DFT results

| formula | space group | experiment | theory | result |
|---|---|---|---|---|
| YCo2SiP | I4mm | - | hybrid DFT (HSE06) | size of the largest magnetic moment inside any cobalt atomic sphere 0.95 Bohr magnetons |
| Cu3S2Cl2 | P2/m | - | hybrid DFT (HSE06) | size of the largest magnetic moment inside any copper atomic sphere 0.23 Bohr magnetons |
| orthorhombic Nb₃Se₂Te₆W | No. 44 | - | hybrid DFT (HSE06) | size of the largest magnetic moment inside any niobium atomic sphere 0.60 Bohr magnetons |
| triclinic Br₄CoTl | No. 2 | - | hybrid DFT (HSE06) | size of the largest magnetic moment inside any cobalt atomic sphere 2.58 Bohr magnetons; size of the largest magnetic moment inside any thallium atomic sphere 0.17 Bohr magnetons; size of the largest magnetic moment inside any bromine atomic sphere 0.12 Bohr magnetons |
| monoclinic Br₄CsOW | No. 5 | - | hybrid DFT (HSE06) | size of the largest magnetic moment inside any tungsten atomic sphere 0.33 Bohr magnetons |
| tetragonal potassium chromium trifluoride | No. 123 | KCrF3 (monoclinic perovskite (I112/m), C2/m): ordered moment 3.34 μB (for Cr, 10 K, neutron powder diffraction) | hybrid DFT (HSE06) | size of the largest magnetic moment inside any chromium atomic sphere 3.14 Bohr magnetons |
| trigonal AsNiO₆Ti | No. 163 | - | hybrid DFT (HSE06) | size of the largest magnetic moment inside any nickel atomic sphere 1.78 Bohr magnetons; size of the largest magnetic moment inside any oxygen atomic sphere 0.40 Bohr magnetons |
| rhombohedral CeN₂Pa | No. 166 | - | hybrid DFT (HSE06) | size of the largest magnetic moment inside any cerium atomic sphere 0.90 Bohr magnetons |